Calculated properties

| crystal | symmetry | functional | result | measured |
|---|---|---|---|---|
| Sc-Zr-In compound Sc2Zr4In3 | C2/m | r²SCAN | ħω_p 1.46 eV; Fermi velocity vF (rms) 1.60 ×10⁵ m/s; ρλ 39.9 ×10⁻¹⁶ Ω m²; smallest intraband plasma frequency 1.40 eV; max. plasma freq. 1.50 eV; resistivity scaling figure of merit ρλ for the best axis 38.3 ×10⁻¹⁶ Ω m² | - |
| CrRuSb6 (chromium ruthenium antimonide) | C2/m | r2SCAN+rVV10 | ħω_p 1.64 eV; Fermi velocity vF (rms) 2.23 ×10⁵ m/s; ρλ 46.2 ×10⁻¹⁶ Ω m²; smallest intraband plasma frequency 1.43 eV; max. plasma freq. 1.79 eV; resistivity scaling figure of merit ρλ for the best axis 40.1 ×10⁻¹⁶ Ω m² | - |
| La-Zn-Ga compound La2ZnGa2 | C2/m | r²SCAN | ħω_p 2.19 eV; Fermi velocity vF (rms) 2.85 ×10⁵ m/s; ρλ 33.4 ×10⁻¹⁶ Ω m²; smallest intraband plasma frequency 2.07 eV; max. plasma freq. 2.30 eV; resistivity scaling figure of merit ρλ for the best axis 31.1 ×10⁻¹⁶ Ω m² | - |
| CsK2Ag2Cl7 (cesium potassium silver chloride) | I4/mmm | r2SCAN+rVV10 | ħω_p 2.46 eV; Fermi velocity vF (rms) 5.85 ×10⁵ m/s; ρλ 48.1 ×10⁻¹⁶ Ω m²; smallest intraband plasma frequency 0.26 eV; max. plasma freq. 3.01 eV; resistivity scaling figure of merit ρλ for the best axis 32.2 ×10⁻¹⁶ Ω m² | - |
| Ca3YHf2As6 | C2/m | r²SCAN | ħω_p 2.65 eV; Fermi velocity vF (rms) 5.36 ×10⁵ m/s; ρλ 39.4 ×10⁻¹⁶ Ω m²; smallest intraband plasma frequency 2.11 eV; max. plasma freq. 2.89 eV; resistivity scaling figure of merit ρλ for the best axis 32.9 ×10⁻¹⁶ Ω m² | - |
| TlNi2Se2 | I4/mmm | r²SCAN | ħω_p 2.64 eV; Fermi velocity vF (rms) 3.30 ×10⁵ m/s; ρλ 24.5 ×10⁻¹⁶ Ω m²; smallest intraband plasma frequency 1.84 eV; max. plasma freq. 2.96 eV; resistivity scaling figure of merit ρλ for the best axis 20.0 ×10⁻¹⁶ Ω m² | plasma energy = 4.51 eV (roughly, in the basal plane, with narrow and broad Drude terms together, at 300 K, by optical reflectance, on a single crystal) |
| Y-Cu-Al compound Y2Cu2Al | P4/mbm | r²SCAN | ħω_p 4.06 eV; Fermi velocity vF (rms) 4.09 ×10⁵ m/s; ρλ 13.1 ×10⁻¹⁶ Ω m²; smallest intraband plasma frequency 3.59 eV; max. plasma freq. 4.86 eV; resistivity scaling figure of merit ρλ for the best axis 9.32 ×10⁻¹⁶ Ω m² | - |
| Ti6N (titanium nitride) | P-31m | r²SCAN | ħω_p 2.25 eV; Fermi velocity vF (rms) 1.97 ×10⁵ m/s; ρλ 21.0 ×10⁻¹⁶ Ω m²; smallest intraband plasma frequency 2.06 eV; max. plasma freq. 2.58 eV; resistivity scaling figure of merit ρλ for the best axis 15.4 ×10⁻¹⁶ Ω m² | - |
| NbNi2Zn | P4/mmm | r²SCAN | ħω_p 5.36 eV; Fermi velocity vF (rms) 5.06 ×10⁵ m/s; ρλ 9.41 ×10⁻¹⁶ Ω m²; smallest intraband plasma frequency 4.71 eV; max. plasma freq. 5.66 eV; resistivity scaling figure of merit ρλ for the best axis 8.19 ×10⁻¹⁶ Ω m² | - |
| Ca-Cu-Al compound Ca8Cu2Al | C2/m | r²SCAN | ħω_p 2.28 eV; Fermi velocity vF (rms) 3.22 ×10⁵ m/s; ρλ 32.5 ×10⁻¹⁶ Ω m²; smallest intraband plasma frequency 2.08 eV; max. plasma freq. 2.39 eV; resistivity scaling figure of merit ρλ for the best axis 30.1 ×10⁻¹⁶ Ω m² | - |
| PrCoC2 (praseodymium cobalt carbide) | Cc | r²SCAN | ħω_p 0.71 eV; Fermi velocity vF (rms) 1.28 ×10⁵ m/s; ρλ 141 ×10⁻¹⁶ Ω m²; smallest intraband plasma frequency 0.51 eV; max. plasma freq. 0.83 eV; resistivity scaling figure of merit ρλ for the best axis 103 ×10⁻¹⁶ Ω m² | - |
| Nb-W-Mo compound Nb4W3Mo4 | C2/m | r²SCAN | ħω_p 6.86 eV; Fermi velocity vF (rms) 8.06 ×10⁵ m/s; ρλ 8.92 ×10⁻¹⁶ Ω m²; smallest intraband plasma frequency 6.51 eV; max. plasma freq. 7.45 eV; resistivity scaling figure of merit ρλ for the best axis 7.47 ×10⁻¹⁶ Ω m² | - |
| Zr-Ru-Al compound Zr5Ru4Al | P4/mmm | r²SCAN | ħω_p 2.43 eV; Fermi velocity vF (rms) 2.96 ×10⁵ m/s; ρλ 27.4 ×10⁻¹⁶ Ω m²; smallest intraband plasma frequency 1.78 eV; max. plasma freq. 2.70 eV; resistivity scaling figure of merit ρλ for the best axis 23.9 ×10⁻¹⁶ Ω m² | - |
| Mg-Co-Ga compound Mg2Co3Ga5 | C2/c | r²SCAN | ħω_p 2.23 eV; Fermi velocity vF (rms) 2.75 ×10⁵ m/s; ρλ 29.4 ×10⁻¹⁶ Ω m²; smallest intraband plasma frequency 2.01 eV; max. plasma freq. 2.45 eV; resistivity scaling figure of merit ρλ for the best axis 25.1 ×10⁻¹⁶ Ω m² | - |
| ScRh6Ir | Fm-3m | r²SCAN | ħω_p 7.07 eV; Fermi velocity vF (rms) 5.78 ×10⁵ m/s; ρλ 6.08 ×10⁻¹⁶ Ω m² | - |
| Mo2IrB2 (molybdenum iridium boride) | Immm | r²SCAN | ħω_p 4.77 eV; Fermi velocity vF (rms) 4.71 ×10⁵ m/s; ρλ 10.8 ×10⁻¹⁶ Ω m²; smallest intraband plasma frequency 4.06 eV; max. plasma freq. 5.79 eV; resistivity scaling figure of merit ρλ for the best axis 7.46 ×10⁻¹⁶ Ω m² | - |